Calculated properties

Crystal	Space group	System	Theory	Remark	Result	experiment
Mg₂GaPN₄	Pmn2₁, orthorhombic	Ga vacancy defect (v_Ga)	r²SCAN with HSE06 band edges	-	ZPL of the conduction-band-to-defect transition (initial charge state -2) 1.58 eV; Franck-Condon shift dFC for capture of an electron by a center of charge -2 0.81 eV; average phonon energy ⟨ħω⟩ for electron trapping at a defect of charge -2 84 meV; S (Huang–Rhys, lower bound) for e⁻ capture at q = -2 9.6; classical activation energy for non-radiative electron capture by a centre of charge -2 0.19 eV; luminescence band maximum for radiative capture of an electron by the defect with charge -2 0.78 eV	-
Fe₅Ga₂Al	I4/mmm, tetragonal	-	r²SCAN	-	3d-projected local density of states at the Fermi level per eV per iron atom 0.68; 4s-projected local density of states at the Fermi level per eV per gallium atom 0.035; 4p-projected local density of states at the Fermi level per eV per gallium atom 0.19; 3p-projected local density of states at the Fermi level per eV per aluminum atom 0.23	-
ilmenite-type ZnTiO₃	R3̄, rhombohedral	Zn on the Ti site (Zn_Ti), in the growth that favours it most	r²SCAN with HSE06 band edges	-	charge-state -2 formation energy (EF at the VB maximum) 5.88 eV	-
Ba2N2Br	C2/c	-0.8% uniaxial strain along [100]	HISS	-	DOS within ~0.2 eV of EF 0.147 states/eV per atom; strain-induced change in total energy 0.243 meV atom⁻¹; axial stress under uniaxial loading (tensile positive) -0.419 GPa	-
Ta₂Se₅	Pmmn, orthorhombic	-3% biaxial strain in the (001) plane, other dimensions held	r²SCAN+D3(BJ)	-	hole conductivity effective mass (directional harmonic mean) 0.567 mₑ; strain-induced change in total energy 14.97 meV atom⁻¹; direction-averaged in-plane stress σip (positive for tension) -2.590 GPa	-
Tl₆SI₄	P4/mnc, tetragonal	-	vdW-DF3-opt2	-	ΔHf -0.57 eV per atom	formation enthalpy = -595 kJ/mol (at 298 K, by electromotive force measurements)
Sr₂Co₂Ge₂C	C2/m, monoclinic	-	r²SCAN	-	highest spin moment in any atom-centred sphere 0.68 Bohr magnetons	-
tetragonal TlS	I4/mcm, tetragonal	hole carriers	r²SCAN + spin-orbit coupling	The undoped crystal's own electrons and holes change the coefficient by 10 μV/K or more up to 10¹⁸ per cm³ at 600 K and up to 10¹⁹ at 900 K, and the second set's often at heavier doping and lower temperature too. Those values, of which some even have their sign reversed, hang on the gap, and on giving electrons and holes the same relaxation time. r2SCAN usually makes a gap too narrow. HSE06 gives these bands a gap of 1.04 eV	Seebeck coefficient at 300 K and a carrier concentration of 1e+18 cm⁻³ 419 μV K⁻¹; Seebeck coefficient at 300 K and a carrier concentration of 1e+19 cm⁻³ 227 μV K⁻¹; Seebeck coefficient at 300 K and a carrier concentration of 1e+20 cm⁻³ 76 μV K⁻¹	-
Sm₃SbO₃	C2/m, monoclinic	at 600 K	r²SCAN	-	median mean free path Λ of thermal energy carriers 11 nm; median group speed of heat-conducting phonon modes 2.2 km s⁻¹; median lifetime of the phonons responsible for heat conduction 4.8 ps	-
LuSc₃In₂F₁₄	Imm2, orthorhombic	-	r²SCAN	-	ΔHf -3.79 eV per atom	-
AgZn₂InTe₄	I4̄, tetragonal	temperature: 600, bands: hse06, carriers: electrons, doping: 19	perturbation theory (r²SCAN)	-	electronic contribution to the dielectric constant as entered in AMSET 8.7	-
VNiPt₁₄	P4/mmm, tetragonal	-	r²SCAN	-	N(EF) 1.23 per eV per atom	-
Li₄TeO₅	I4/m, tetragonal	partner: Ag(001)	r²SCAN+rVV10	-	work of adhesion to Ag(001) (r2SCAN+rVV10) 0.49 J/m^2; adhesion-to-cohesion ratio for contact with silver (001) at the r²SCAN-rVV10 level 0.19; γ_int with Ag(001) (r²SCAN+rVV10) 1.50 J/m^2	-
CuWF₈	P1̄, triclinic	-	r²SCAN+rVV10	-	volume 13.1 Å^3/atom	-
Pr₅Si₂O₈(SeO₃)₃F	P1̄, triclinic	Pr vacancy defect (v_Pr), site 2i at 0.35 0.47 0.26	DD-RSH-CAM	4f levels left out	charge-state transition level (-1/-3) referenced to the VBM 3.15 eV; charge-state transition level (-1/-3) under the CBM 4.02 eV	-
wurtzite AlN	-	Mg–Zr complex (Mg_Al–Zr_Al)	r²SCAN	-	lowest energy found relative to the nearest-neighbour configuration for defects 4.37 Å apart in charge state 0 0.19 eV	-
LaPdSbO₆	P312, trigonal	Zr incorporated on the La sublattice (Zr_La)	HSE	-	charge-state transition level (+1/0) referenced to the VBM 2.26 eV; charge-state transition level (+1/0) under the CBM 1.29 eV	-
SrCo₂(PO₄)₂	P1̄, triclinic	-	r²SCAN+U	-	elastic tensor component C11 114 GPa; elastic tensor component C12 55.1 GPa; elastic tensor component C13 43.6 GPa; elastic tensor component C22 96.1 GPa; elastic tensor component C23 47.9 GPa; elastic tensor component C33 85.7 GPa	-
cobalt distannide (100) on aluminum nitride (0001)B, lattice match 2	-	-	r²SCAN+rVV10	this method failed a lab check: work of separation	work per unit area to separate the interface into two free surfaces 1.90 J/m^2	-
Na₂TeO₄	Pbcn, orthorhombic	-	r²SCAN	-	modulus of elasticity in shear 35 GPa; Young's modulus of elasticity 90 GPa	-
MnRu₃	Imm2, orthorhombic	-	r²SCAN	-	Mn 3d electron count per atom (filled states) 5.6; occupied Mn 3d band centre relative to EF -2.96 eV; Ru 4d electron count per atom (filled states) 7.2; occupied Ru 4d band centre relative to EF -3.07 eV	-
Rb₂UOS₃	Immm, orthorhombic	-	r²SCAN+rVV10	-	electron band mass 6.60 mₑ	-
Ta₆Mo₅Mn	Immm, orthorhombic	-	r²SCAN	-	N(EF) 0.63 per eV per atom	-
Ba2IrPtAl4	Amm2	-	r²SCAN	-	Ba 5p electron count per atom (filled states) 6.0; occupied Ba 5p band centre relative to EF -13.89 eV; Ir 5d electron count per atom (filled states) 8.3; occupied Ir 5d band centre relative to EF -2.76 eV; Pt 5d electron count per atom (filled states) 9.1; occupied Pt 5d band centre relative to EF -3.90 eV	-